Simulation summary

Calculations on NbMoSeS2 (space group P21/m) with DFT-r2SCAN yield a share of sunlight that a flat surface absorbs of 60 %, a plasmonic quality −ε1/ε2 at 633 nm of 0.00, a reflectance at 633 nm of 38 %, a transmittance of daylight through a film 10 nm thick of 39 %, a contrast of the reflectance between polarisations at 633 nm of 7 points and a ratio of the second-greatest to the greatest of the three principal plasma energies of 0.42. Calculations on K₄ZnAs₂ (space group R-3m) (at 0.5 GPa) with DFT-PBEsol yield a mean electron effective mass of 0.24 m_e. With DFT-r2SCAN, we obtain for the (001) surface of AcRuGe (space group P4/nmm) a work function of 2.22 eV. With DFT-PBEsol, we obtain for Ti₃AlC₂ (space group P6₃/mmc) a density of 4.33 g/cm³ and a states at Fermi level of 0.30 per eV per atom. Measurements on it find a density of 4.21 g/cm³. With DFT-r2SCAN, we obtain for CuAu-ordered CuInS₂ (space group P-4m2) a volume of 21.2 Å³/atom. Measurements on CuInS2 (I-42d) find a volume of 21.04 Å³/atom (diffraction). Calculations on Nowotny–Juza LiCdAs (NM calculation) with DFT-r2SCAN yield a bulk modulus of 52 GPa. Calculations on rock-salt LuS (space group Fm-3m) (ε_biax = +1.5% in the (001) plane, all other strains zero) with DFT-r2SCAN yield a resistivity from phonons at 300 K (in the basal plane) of 42.79 μΩ cm, a resistivity from phonons at 300 K (along c) of 35.60 μΩ cm, an electron-phonon coupling constant λ of 1.235 and an electrons' mean free path at 300 K of 2.496 nm. Calculations on orthorhombic SiS₂ (space group Ibam) (+1.2% isotropic strain within the (100) plane) with DFT (LDA) yield a volume of 22.9 Å³/atom. As measured, unstrained SiS2 (Ibam) has a volume of 24.96 Å³/atom (diffraction). Calculations on Ca₂TiReO₆ (space group P2₁/c) with DFT-HSE06 yield a theoretical band gap of 1.45 eV. Calculations on La₂NdAl₆ (space group P6/mmm) with DFT-r2SCAN yield a density of 4.28 g/cm³, an energy above competing phases of 34 meV/atom and a states at Fermi level of 0.49 per eV per atom. Calculations on scheelite-type LuVO4 (space group I41/a) with PBEsol, of the electrons alone, at long wavelengths yield a refractive index of 2.311 and a birefringence of 0.125. With r2SCAN+rVV10, we obtain for S₂O₂Cl₅ (space group R3) a density of 2.10 g/cm³, an energy above competing phases of 104 meV/atom and a cohesive energy of 2.59 eV/atom.